DFT results

Calculations on CaMoO$_6$Y$_2$ (space group #1) with r2SCAN+U yield an elastic stiffness C44 of 64.9 GPa, an elastic stiffness C55 of 62.8 GPa, an elastic stiffness C66 of 59.5 GPa, an elastic stiffness C14 of 7.7 GPa, an elastic stiffness C15 of 2.8 GPa and an elastic stiffness C16 of -10.9 GPa.
Calculations on lithium orthotantalate (space group #217) with GW (G0W0 from PBE) yield a calculated maximum bandgap in the neighbourhood of the Fermi energy of 6.570 eV and a calculated energy separation between the highest filled and lowest empty states of 6.570 eV. In the lab, Li3TaO4 (alloy, Fm-3m) shows a band gap of 4.65 eV.
With PET-MAD, harmonic, on a structure that the potential relaxed and DFT didn't, we obtain for GeO$_2$Sr (space group #57) a MLIP-predicted lowest ω$_{opt}$(Γ) (< 0 if imaginary) of 32 cm⁻¹, a MLIP highest zone-center phonon frequency without the non-analytical correction of 682 cm⁻¹, a lowest vibrational wavenumber among modes that double the unit cell (machine-learned force field, negative when imaginary) of 28 cm⁻¹, a largest imaginary phonon frequency from a machine-learning potential (given as negative, 0 if none) of 0 cm⁻¹, an upper limit of the phonon spectrum predicted by an ML potential of 687 cm⁻¹ and a ⟨ω$_{ph}$⟩ (ML potential) of 277 cm⁻¹.
With r2SCAN, we obtain for Ca$_2$F$_8$Zr (space group #121) a crystallographic density D$_x$ of 3.54 g/cm³, a decomposition energy ΔE$_d$ (compound minus competing phases) of 35 meV/atom and an atomization energy per atom of 5.68 eV per atom.
With r2SCAN, we obtain for Co$_3$Ni$_6$S$_8$ (space group #44) a ρλ along the worst axis of 25.0 ×10⁻¹⁶ Ω m² and a spin polarisation of the current of 32 %.
With DD-r2SCANH, we obtain for Bi$_2$CsMg$_2$Rb (space group #99) a calculated maximum bandgap in the neighbourhood of the Fermi energy of 1.372 eV and a calculated energy separation between the highest filled and lowest empty states of 1.372 eV.
With r2SCAN, we obtain for B3 beryllium selenide a unit-cell edge length a of 5.162 Å, a crystallographic density D$_x$ of 4.249 g/cm³ and a mean NN distance of 2.235 Å. Experiment gives it a = 5.14 Å (cF8) and a density of 4.315 g/cm³ (sphalerite).
Calculations on Al$_8$Rh (space group #139) with r2SCAN yield an E$_{form}$ of -0.23 eV per atom.
With r2SCAN+rVV10, we obtain for AtBr$_7$Cs$_2$ (space group #139) an E_above_hull of 63 meV/atom, a crystallographic density D$_x$ of 4.13 g/cm³ and a ΔH$_f$ (incl. SOC) of -0.913 eV per atom.
Calculations on Rh3Ge (space group I4/mcm) with r2SCAN yield an interband imaginary permittivity ε″ at 3 eV of 18 and an interband imaginary permittivity ε″ at 5 eV of 8.0.
With r2SCAN, we obtain for GeSn$_3$Y$_5$ (space group #193) a Re(ε) at 633 nm of 5.9 and an imaginary part of the relative permittivity at 633 nm of 20.
Calculations on S$_4$TaW (space group #35) with r2SCAN+rVV10 yield a Ta 5d orbital occupancy per atom of 3.9, a W 5d orbital occupancy per atom of 4.9, an occupied W 5d band center relative to the Fermi level of -3.21 eV, a S 3p orbital occupancy per atom of 4.4 and an occupied S 3p band center relative to the Fermi level of -3.36 eV.
Calculations on In$_3$La$_2$Y (space group #123) with r2SCAN yield a shear modulus of 24.1 GPa, a Young's modulus of elasticity of 62.9 GPa, a Poisson's ratio of 0.31, a crystallographic density D$_x$ of 6.69 g/cm³, a bulk modulus of elasticity of 54.1 GPa and a universal anisotropy index A^U of 3.0.
Calculations on C$_{22}$H$_{22}$CoN$_4$O$_6$ (space group #2) with r2SCAN+rVV10 yield an electric field gradient V$_{zz}$ at Co of -12.4 ×10²¹ V/m², an EFG asymmetry (Co) of 0.93, a Co quadrupolar coupling magnitude of 126 MHz and a maximum cobalt nuclear quadrupole resonance (NQR) frequency of 24.6 MHz.
Calculations on BaHf$_2$O$_6$Pb (space group #44) with r2SCAN yield an elastic Debye temperature θ$_D$ of 424.8 K.
With r2SCAN, we obtain for Au$_2$Na (space group #227) a DOS at the Fermi level (SOC included) of 0.25 per eV per atom.
Calculations on Ba$_2$NdO$_6$Pa (space group #225) with HSE06 (remark: 4f levels left out) yield a calculated band-gap energy of 5.24 eV.
With r2SCAN+U, we obtain for CaCr$_2$Cu$_3$O$_{12}$Sb$_2$ (space group #201) a magnetization of 0.17 T.
Calculations on interstitial Cl in In7Te10 (space group R32) with r2SCAN+rVV10, against HSE06's band edges yield a depth of the donor charge transition level from the CBM of 0.81 eV, an E$_A$ − E$_V$ of 0.91 eV and an energy separation between the deepest defect level and the nearest band edge of 0.81 eV.
With r2SCAN, we obtain for NZr$_2$ (space group #136) a cell volume per atom of 16.1 Å^3/atom.
Calculations on $\mathrm{Li_{Zn}}$ in chalcopyrite zinc silicon arsenide with DD-RSH-CAM yield a (0/-) charge transition level above the VBM of 0.03 eV and a (0/-) charge transition level below the CBM of 1.74 eV.
Calculations on La6Ge2TeSe3 (space group C2/m) with r2SCAN+rVV10 yield a ρλ along the worst axis of 32.0 ×10⁻¹⁶ Ω m².
Calculations on barium oxychloride (space group #186) with HSE06 yield a calculated band-gap energy of 5.95 eV.
Calculations on Gd2Ir2O7 (space group Fd-3m) with r2SCAN yield a mean phonon frequency ⟨ω⟩ for Gd atoms of 126 cm⁻¹, a mean phonon frequency ⟨ω⟩ for Ir atoms of 191 cm⁻¹ and a mean phonon frequency ⟨ω⟩ for O atoms of 451 cm⁻¹.